First-principles data

| Formula | Space group | System | Theory | Remark | Result | expt. |
|---|---|---|---|---|---|---|
| CaAu₄Zn₂Al | R3̄m | - | r2SCAN meta-GGA | - | real relative permittivity (n² − k²) at 633 nm -12; imaginary part of the relative permittivity at 633 nm 16 | - |
| TiP₂O₆F₂ | P3̄ | - | r2SCAN+rVV10 shifted to the HSE06 gap | - | refractive index for 589 nm light polarised normal to the c axis 1.78; refractive index along the c axis at 589 nm 1.68 | - |
| Ag₃Co gate on HfO₂ | - | - | r2SCAN meta-GGA | a learned potential made the glass | vacuum work function of the separated metal slab 4.194 eV; unrelaxed W_sep 0.627 J m⁻² | - |
| Sc7TiV7O28(CO4) | Fmm2 | - | r2SCAN meta-GGA | - | density ρ 3.81 g/cm³; ΔE vs. competing phases 38 meV per atom; atomisation energy per atom 6.42 eV atom⁻¹ | - |
| MgCoSnO₄ | Imma | - | r2SCAN+U | - | square root of the a-axis mean-square displacement of Mg at 298 K 0.073 Å; rms displacement of Mg along the b axis at 298 K 0.074 Å; 298 K rms displacement ⟨u_c²⟩^(1/2) of magnesium atoms 0.072 Å; square root of the a-axis mean-square displacement of Co at 298 K 0.073 Å; rms displacement of Co along the b axis at 298 K 0.071 Å; 298 K rms displacement ⟨u_c²⟩^(1/2) of cobalt atoms 0.070 Å | - |
| a-Ge₄₈Te₅₂ | - | - | r2SCAN with HSE06's shift | a learned potential made the glass | RI at 1550 nm 4.724 | - |
| Ni₂PdPt₆ | C2/m | - | r2SCAN meta-GGA | - | heat of formation -0.10 eV atom⁻¹ | - |
| BaLaMg₂Rh | P4/mmm | - | r2SCAN meta-GGA | - | size of the La NMR quadrupolar coupling C_Q 29.7 MHz; La NQR frequency ν_NQR (highest line) 6.36 MHz; EFG V_zz (Mg) -3.33 ×10²¹ V/m²; EFG asymmetry parameter η at the Mg site 0.26; size of the Mg NMR quadrupolar coupling C_Q 16.0 MHz; Mg NQR frequency ν_NQR (highest line) 4.75 MHz | - |
| Ti₄CN | P2/m | - | r2SCAN meta-GGA | - | density ρ 4.71 g/cm³ | - |
| titanium dioxide | C2/m | temperature: 300 | r2SCAN meta-GGA | - | κ_L,c(300 K) from DFT (r2SCAN) + phonon BTE 4.23 W/m·K | TiO2 (P42/mnm): thermal conductivity 9.3 W/(m K) (along c, 295 K, time-domain thermoreflectance) |
| rhombohedral ZnPtF₆ (011̄2) covered by tetragonal PdHg (101) | - | - | r2SCAN+rVV10 | - | shortest interfacial contact distance 2.26 Å; interface dipole potential step ΔV -1.89 eV | - |
| Eu2VF8 | P-1 | - | r2SCAN+U | - | net spin moment 1.36 μ_B/atom | - |
| tetragonal ZnSnP₂ (101) on tetragonal CdSnP₂ (101), lattice match 3 | - | - | r2SCAN+rVV10 with HSE06 band edges | not checked against measurements | valence band offset ΔE_v (positive if lower in CdSnP₂) 0.04 eV; conduction band offset ΔE_c (positive if lower in CdSnP₂) 0.55 eV | - |
| antiperovskite Sc₃InB | - | (1 0 0) surface plane | r2SCAN meta-GGA | - | surface energy 1.23 J m⁻² | - |
| ScPt2Si | Cmcm | - | r2SCAN meta-GGA | - | atomic volume 15.9 Å^3/atom | - |
| alpha-iron disilicide | - | - | PBEsol+DMFT | - | calculated electronic band gap 0.00 eV | FeSi2 (β, orthorhombic, Cmce): band gap 0.87 eV (298 K, direct) |
| hcp Hf | P63/mmc | - | r2SCAN meta-GGA | - | stiffness matrix element C33 204 GPa; stiffness matrix element C44 61.0 GPa; stiffness matrix element C66 60.0 GPa | C33 196.9 GPa (hcp, single crystal, 298 K, contains 4.1 mass% Zr), C44 55.7 GPa (single crystal, 300 K), C66 52 GPa (single crystal, 298 K) |
| RhPdGa | I4mm | - | r2SCAN meta-GGA | - | calculated electronic band gap 0.00 eV | - |
| NaBaBi | P6̄2m | - | r2SCAN and r2SCAN+rVV10 | signs depend on the cell's orientation | linear electro-optic coefficient r11 -3.41 pm/V | - |
| Sr₂SeS | R3m | - | r2SCAN+rVV10 shifted to the HSE06 gap | - | refractive index for 589 nm light polarised normal to the c axis 2.20; refractive index along the c axis at 589 nm 2.27 | - |
| pyrite-type tin dioxide | - | vanadium-for-Sn substitution, optimal growth conditions for forming the defect | r2SCAN with HSE06 band edges | further charges may be stable | defect formation energy of the 0 charge state for E_F at the valence band edge 0.78 eV; defect formation energy of the -1 charge state for E_F at the valence band edge 4.11 eV | - |
| C₁₈H₃₂O₂₂Y₂ | P1̄ | - | r2SCAN+rVV10 | - | effective mass m_n* for electrons 22° away from [11̄0] 2.8 m_0; effective mass m_n* for electrons 21° away from [110] 13 m_0 | - |
| MnInCl6 | C2 | - | HSE06 hybrid DFT | - | calculated electronic band gap 1.48 eV | - |
| copper(II) fluoride | Cmce | - | r2SCAN+rVV10 | - | atomic volume 11.1 Å^3/atom | CuF2 (P21/c): volume 11.57 Å³/atom (diffraction) |
| orthorhombic RuSb₂ (010) covered by hexagonal V₂AlC (0001) | - | - | r2SCAN+rVV10 | - | shortest interfacial contact distance 2.46 Å; interface dipole potential step ΔV 0.21 eV | - |
| Cu2InSnSe4 | I-42m | - | r2SCAN+rVV10 | - | interband contribution to ε_2 at 0.5 eV 0.00; interband contribution to ε_2 at 0.75 eV 0.43; interband contribution to ε_2 at 1 eV 3.2; interband contribution to ε_2 at 1.25 eV 12; interband contribution to ε_2 at 1.5 eV 7.2; interband contribution to ε_2 at 2 eV 3.8 | - |
| SrMn₃O₄ | P4̄3m | - | r2SCAN+U | - | E(trial's own order) − E(lowest order found, collinear or not) 11.8 meV per magnetic atom; energy gain of noncollinear order at fixed geometry 13.1 meV per magnetic atom; angle between the closest noncollinear magnetic moments 120 deg; noncollinear stabilization energy relative to the most stable collinear configuration 11.0 meV per magnetic atom; E(lowest coplanar or collinear) − E(noncoplanar) 0.0 meV per magnetic atom; E_FM − E_min (minimum over collinear and non-collinear orders) 118 meV per magnetic atom | - |
| amorphous 42.9In₂O₃-57.1SnO₂ (mol%) | - | - | r2SCAN+rVV10 | a learned potential made the glass; this method failed its lab check; its conductivities tend to be low | Allen-Feldman thermal conductivity at 300 K 0.808 W/m·K; D_th at 300 K 0.326 mm²/s | - |
| Ba₂Zn₁₅Al₂ | R3̄m | - | r2SCAN meta-GGA | - | D(E_F) 0.19 per eV per atom | - |
| HfTiO4 | P21/c | - | r2SCAN meta-GGA | - | calculated electronic band gap 2.55 eV | HfTiO4 (orthorhombic, Pbcn): optical gap 3.42 eV (nanostructure, nanocrystalline sputtered film, allowed indirect transition, optical transmission) |
| Ho₂Ni₃B₆ | Cmmm | - | r2SCAN meta-GGA | - | color coordinate L* 78; CIELAB a* 4; color parameter b* 5; C*_ab 6 | - |
| Ge₂WSe₇ | C2/m | - | r2SCAN+rVV10 | - | heat of formation -0.19 eV atom⁻¹ | - |